formula	symmetry	case	observed	functional	remark	result
Br1 Cu1	Fm$\bar{3}$m	-	-	r2SCAN, with polar phonons by Feynman's polaron	-	m$_{pol}$* (large hole polaron) 2.324 m0
InAl4As5	I-4	-	-	HSE06 hybrid DFT	-	calculated E$_{g}$^dir 2.41 eV
GdBiF6	Amm2	-	-	r2SCAN meta-GGA	-	average volume per atom 13.0 Å3/atom
As2 Ba2 Cl1 Co2	I4/mmm	-	-	r2SCAN+rVV10	-	density 6.04 g/cm³; energy relative to the most stable decomposition products 109 meV per atom; crystal binding energy relative to isolated atoms 4.27 eV/atom; D(E$_{F}$) 0.72 per eV per atom
Mn1 Ni2 O4	Cmmm	-	-	PET-OMat, quasi-harmonic to first order, on a structure that the potential relaxed and DFT didn't	-	direction-averaged linear CTE at room temperature (MLIP) 9.9 ppm/K; mean linear thermal expansion coefficient from 300 to 1000 K predicted by a machine-learning potential 11.6 ppm/K; axial thermal expansivity along a at room temperature using a machine-learned force field 10.1 ppm/K; b-axis CTE at room temperature (ML potential) 10.6 ppm/K
Fe1 Li3 Mo1 O5	P$\bar{1}$	-	-	r2SCAN+U	-	largest atomic magnetic moment 3.94 μ_B; J$_{s}$ 0.00 T; FM stabilisation energy against the most favourable competing order -21 meV per magnetic atom
B2 N1 P1	P$\bar{4}$m2	-1% [001] uniaxial strain	-	DFT (PBEsol)	-	calculated band gap 0.25 eV
RbLi4Br5	C2	-	-	r2SCAN meta-GGA	-	density 2.96 g/cm³; crystal binding energy relative to isolated atoms 3.12 eV/atom
Fe2 O3	P3m1	-	Fe2 O3 (hematite, R-3c): ordered moment = 4.9 μB (for Fe, bulk)	r2SCAN+U	-	largest atomic magnetic moment 3.96 μ_B
Sb1 Sn1 Te1	P$\bar{3}$m1	-	-	r2SCAN meta-GGA	-	energy relative to the most stable decomposition products 20 meV per atom; D(E$_{F}$) 0.11 per eV per atom
rocksalt CdO	-	+0.8% [111] uniaxial strain	unstrained CdO (Fm-3m): volume = 12.94 Å³/atom (diffraction)	r2SCAN meta-GGA	-	average volume per atom 13.1 Å3/atom
O3 Pb2	R3c	-	-	HSE06 hybrid DFT	-	calculated E$_{g}$^dir 1.74 eV
Ca1 Ni2 Si1	P6$_{3}$/mmc	-	-	r2SCAN meta-GGA	-	Drude plasma frequency calculated with r2SCAN 5.60 eV; ρ(300 K) for 8 nm × 8 nm wire from r2SCAN 15.0 micro-ohm cm; r2SCAN electron-phonon resistivity at 77 K in the Ziman approximation 1.57 micro-ohm cm; phonon-limited TCR at room temperature 0.37 % per K; r2SCAN Drude scattering time τ at room temperature 13.3 fs; maximum-to-minimum directional resistivity ratio from the r²SCAN functional 5.92
F6 Pd1 Sn1	R$\bar{3}$	-	-	DFT (PBE)	-	density 4.52 g/cm³; energy relative to the most stable decomposition products -46 meV per atom; crystal binding energy relative to isolated atoms 3.67 eV/atom
θ-TaN	P$\bar{6}$m2	under an applied pressure of 12 GPa	TaN (WC type, P-6m2): a = 2.933, c = 2.864 Å (formed under pressure); TaN (phase not stated) at ambient pressure: density = 13.8 g/cm³ (given as specific gravity)	r2SCAN meta-GGA	-	unit cell dimension a 2.904 angstrom; c 2.858 angstrom; density 15.51 g/cm³; ⟨d$_{NN}$⟩ 2.203 angstrom; min. Ta–1NN distance 2.203 angstrom; first-shell Ta bond distance (max.) 2.203 angstrom
Y2TaNbO8	P-4m2	2 + 2 superlattice	-	DFT (PBEsol)	-	E$_{form}$ -3.20 eV/atom
F2 Ti1	Fm$\bar{3}$m	-	-	HSE06+D3(BJ)	-	largest atomic spin magnetic moment 1.471 μ_B
Mo2 O5	Cmmm	-	-	r2SCAN+U	-	density 4.87 g/cm³; energy relative to the most stable decomposition products 65 meV per atom; D(E$_{F}$) 0.12 per eV per atom
In1 La1 Rh2	Fm$\bar{3}$m	-	-	DFT (PBE)	-	compression modulus 110 GPa
TlCaF3	Pm-3m	-	-	r2SCAN meta-GGA	without LO-TO splitting	maximum zone-center phonon frequency (no LO-TO splitting) 424 cm^-1
perovskite KZnF3	Pm-3m	at 6 GPa	KZnF3 (Pm-3m) at ambient pressure: volume = 13.29 Å³/atom (diffraction)	PET-MAD-S 1.6 (machine-learned potential)	-	average volume per atom 12.4 Å3/atom
B1 Ga1 P2	R3m	-	-	DFT (PBEsol)	-	wavenumber of the lowest-lying optical phonon at the Brillouin zone centre (negative if imaginary) 122.9 cm^-1
B1 Pt3	Imma	-	-	r2SCAN meta-GGA	-	density 18.05 g/cm³; crystal binding energy relative to isolated atoms 6.01 eV/atom; D(E$_{F}$) 0.51 per eV per atom
Co1 O6 Ta2	C2/c	-	-	r2SCAN+U	-	density 8.07 g/cm³; energy relative to the most stable decomposition products 13 meV per atom